## CuTb3SiS7 (P6_3)
HSE06 results
ion-clamped dielectric constant: 6.51
refr. index: 2.55
double refraction: 0.051
electronic zero-frequency reflectivity R(0): 0.191
electronic part of the polarisability (αel): 37.4 Å³ per formula unit

## T′-phase lanthanum cuprate
PBEsol+U results
ion-clamped dielectric constant: 7.42
ε_ionic: 12.8
refr. index: 2.72
double refraction: 0.740
electronic zero-frequency reflectivity R(0): 0.214
electronic part of the polarisability (αel): 16.0 Å³ per formula unit
lab value: La2CuO4 (Cmce): electronic permittivity = 6 (optical reflectance)